* NaMo3Te3 (P63/m): r2SCAN+rVV10 magnetic moment 0.00 μB/atom
* ScCN₂H(CN₂) (#8): HSE theoretical least direct gap 4.29 eV
* intermetallic Fe₇Co₄Ni₃ (#123), at 4 GPa: GGA-PBEsol magnetic moment 1.97 μB/atom
* Cu₂Si₃P₅ (#8): r²SCAN volume 17.7 Å³/atom
* L21 Ru₂TiAl: GGA-PBE formation energy -0.74 eV/atom
* intermetallic MoRu₃ (#187): MACE-MPA-0 (machine-learned potential) formation energy 0.04 eV/atom
* thallium telluride Tl₂Te₃ (#9): r2SCAN+rVV10 (remark: without LO-TO splitting) highest zone-center phonon 151 cm-1
* ilmenite-type NiTiO₃: harmonic phonons (r2SCAN+U, with PBEsol+U's Born charges) lowest optical phonon at Γ (negative if imaginary) by r2SCAN+U 193 cm⁻¹, highest phonon at Γ without the LO shift by r2SCAN+U 706 cm⁻¹, lowest phonon among the waves that double the cell (negative if imaginary) by r2SCAN+U 126 cm⁻¹, most imaginary phonon (negative, or 0 if there is none) by r2SCAN+U 0 cm⁻¹, top of the phonon spectrum by r2SCAN+U 767 cm⁻¹, mean phonon frequency by r2SCAN+U 379 cm⁻¹ [measured: highest zone-centre phonon 705 cm⁻¹ (powder, Raman spectroscopy)]